Calculated properties

Task: estimate the r2SCAN+U result for β-Fe2O(PO4).
Answer: maximum atomic magnetic moment μ_max 3.81 μ_B, magnetisation μ0M 0.00 T, abs(P(EF)) 0.00 % and E(lowest non-FM order) − E(FM) -52 meV per magnetic atom
As measured, Fe2O(PO4) (Pnma) has an ordered moment of 4.22 μB (for Fe, the larger of two iron sites, at 12.1 K).

Q: What does r2SCAN give for MnAs2 (space group Pnnm, orthorhombic)?
A: The maximum atomic magnetic moment μ_max is 3.26 μ_B, the magnetisation μ0M is 0.00 T, the abs(P(EF)) is 0.00 % and the E(lowest non-FM order) − E(FM) is -33 meV per magnetic atom.

Task: estimate the r2SCAN+rVV10 result for FeSnSe3 (space group I-4m2).
Answer: maximum atomic magnetic moment μ_max 2.25 μ_B, magnetisation μ0M 0.00 T and abs(P(EF)) 0.00 %

Task: estimate the r2SCAN+rVV10 result for SnMo2O7 (space group P21/c, monoclinic).
Answer: maximum atomic magnetic moment μ_max 0.06 μ_B, magnetisation μ0M 0.01 T and abs(P(EF)) 18 %

Task: estimate the r2SCAN result for Tb3FeB7 (space group Cmcm) (remark: 4f moments left out).
Answer: maximum atomic magnetic moment μ_max 0.36 μ_B, magnetisation μ0M 0.05 T, abs(P(EF)) 13 % and E(lowest non-FM order) − E(FM) 6 meV per magnetic atom

Task: estimate the r2SCAN result for HfNbNi2 (space group C2/m, monoclinic) (remark: the magnetic order is undecided).
Answer: maximum atomic magnetic moment μ_max 0.18 μ_B, magnetisation μ0M 0.09 T, abs(P(EF)) 18 % and E(lowest non-FM order) − E(FM) 0.0 meV per magnetic atom

Task: estimate the r2SCAN+rVV10 result for Ba5Bi3 (space group P63/mcm) (remark: the magnetic order is undecided).
Answer: maximum atomic magnetic moment μ_max 0.06 μ_B and magnetisation μ0M 0.03 T

Q: What does r2SCAN+rVV10 give for GeV3OS4 (space group P-1) (remark: the magnetic order is undecided)?
A: The maximum atomic magnetic moment μ_max is 1.99 μ_B, the magnetisation μ0M is 0.21 T, the abs(P(EF)) is 95 % and the E(lowest non-FM order) − E(FM) is -30 meV per magnetic atom.

Task: estimate the r2SCAN result for ScNbGe (space group P4/nmm).
Answer: maximum atomic magnetic moment μ_max 0.27 μ_B, magnetisation μ0M 0.13 T, abs(P(EF)) 26 % and E(lowest non-FM order) − E(FM) 5 meV per magnetic atom

Q: What does r2SCAN+U give for Ni2Ge3O8 (space group C2/m, monoclinic)?
A: The maximum atomic magnetic moment μ_max is 1.68 μ_B, the magnetisation μ0M is 0.00 T and the E(lowest non-FM order) − E(FM) is -2 meV per magnetic atom.

Q: What does r2SCAN give for B20 FeSi (remark: the magnetic order is undecided)?
A: The maximum atomic magnetic moment μ_max is 1.50 μ_B, the magnetisation μ0M is 0.00 T, the abs(P(EF)) is 0.00 % and the E(lowest non-FM order) − E(FM) is -2 meV per magnetic atom.
Measurements on FeSi (phase not stated) find a saturation moment per atom of 0.1 μB (5 K, disordered alloy, per Fe atom, magnetisation measurements).

Q: What does r2SCAN+U give for perovskite MnTiO3?
A: The maximum atomic magnetic moment μ_max is 4.18 μ_B, the magnetisation μ0M is 0.00 T and the E(lowest non-FM order) − E(FM) is -19 meV per magnetic atom.
In the lab, MnTiO3 (R-3) shows an ordered moment of 4.529 μB (for Mn, 5 K, neutron powder diffraction).

Q: What does r2SCAN+U give for Cu3FeRh4O9 (space group R3m) (remark: the magnetic order is undecided)?
A: The maximum atomic magnetic moment μ_max is 3.64 μ_B and the magnetisation μ0M is 0.00 T.

Q: What does PBEsol give for MgVMo3N6 (space group P6322)?
A: The maximum atomic magnetic moment μ_max is 0.82 μ_B, the magnetisation μ0M is 0.11 T, the abs(P(EF)) is 98 % and the E(lowest non-FM order) − E(FM) is 16 meV per magnetic atom.

Task: estimate the r2SCAN result for K4Fe2O5 (space group P21/c).
Answer: maximum atomic magnetic moment μ_max 3.48 μ_B, magnetisation μ0M 0.00 T and E(lowest non-FM order) − E(FM) -287 meV per magnetic atom

Q: What does r2SCAN+U give for AlV2F9 (space group P-3m1, trigonal) (remark: the magnetic order is undecided)?
A: The maximum atomic magnetic moment μ_max is 1.53 μ_B and the magnetisation μ0M is 0.00 T.

Q: What does r2SCAN give for SrIrO4 (space group Pbcm)?
A: The maximum atomic magnetic moment μ_max is 0.84 μ_B, the magnetisation μ0M is 0.00 T and the E(lowest non-FM order) − E(FM) is -9 meV per magnetic atom.

Task: estimate the r2SCAN+U result for CoFeF5 (space group P-1).
Answer: maximum atomic magnetic moment μ_max 4.06 μ_B, magnetisation μ0M 0.00 T and E(lowest non-FM order) − E(FM) -58 meV per magnetic atom

Task: estimate the HSE06 result for Rb2VO3 (space group Cmcm) (remark: the magnetic order is undecided).
Answer: maximum atomic magnetic moment μ_max 0.73 μ_B, magnetisation μ0M 0.11 T and E(lowest non-FM order) − E(FM) 0.0 meV per magnetic atom

Task: estimate the r2SCAN+U result for Fe4Pt3O12 (space group P63/mmc, hexagonal).
Answer: maximum atomic magnetic moment μ_max 3.75 μ_B, magnetisation μ0M 0.00 T and E(lowest non-FM order) − E(FM) -242 meV per magnetic atom

Q: What does r2SCAN give for Ag6SiF12 (space group P-1, triclinic)?
A: The maximum atomic magnetic moment μ_max is 0.43 μ_B, the magnetisation μ0M is 0.00 T and the E(lowest non-FM order) − E(FM) is -60 meV per magnetic atom.

Task: estimate the r2SCAN+U result for Cr4SnS8 (space group F-43m, cubic) (remark: the magnetic order is undecided).
Answer: maximum atomic magnetic moment μ_max 2.84 μ_B, magnetisation μ0M 0.53 T, abs(P(EF)) 63 % and E(lowest non-FM order) − E(FM) 2 meV per magnetic atom

Q: What does r2SCAN give for MgNiSnO4 (space group P4122, tetragonal)?
A: The maximum atomic magnetic moment μ_max is 1.65 μ_B, the magnetisation μ0M is 0.00 T and the E(lowest non-FM order) − E(FM) is -4 meV per magnetic atom.

Task: estimate the r2SCAN result for YThFe2Rh2GeSi3 (space group P4mm, tetragonal).
Answer: maximum atomic magnetic moment μ_max 2.77 μ_B, magnetisation μ0M 0.38 T, abs(P(EF)) 8 % and E(lowest non-FM order) − E(FM) 5 meV per magnetic atom